Computed values

Crystal; Symmetry; Theory; Remark; Magnetization M [μB/atom]; experiment
Eu₂CeB₂N₄; Immm; r2SCAN; -; 1.5; -
Mn2CoGa; P4mm; PBEsol; doubtful; 0.5; Mn2CoGa (F-43m): saturation moment per atom 0.5125 μB (polycrystal, 5 K, SQUID VSM magnetisation)
MnSn; P213; r2SCAN; -; 1.8; -
NiCoPt₂Ca₂P₄; C222; HSE06; -; 0.2; -
Pu₄CaO₁₂; C2/m; r²SCAN+U; -; 0.6; -
Sc₃Tb₄Se₇; R3̄m; r2SCAN; 4f moments left out; 0.0; -
trizinc diarsenide (Zn₃As₂); P1̄; r2SCAN; -; 0.0; -
Fe9Zn2Cd; Cmmm; rev-vdW-DF2; doubtful; 0.8; -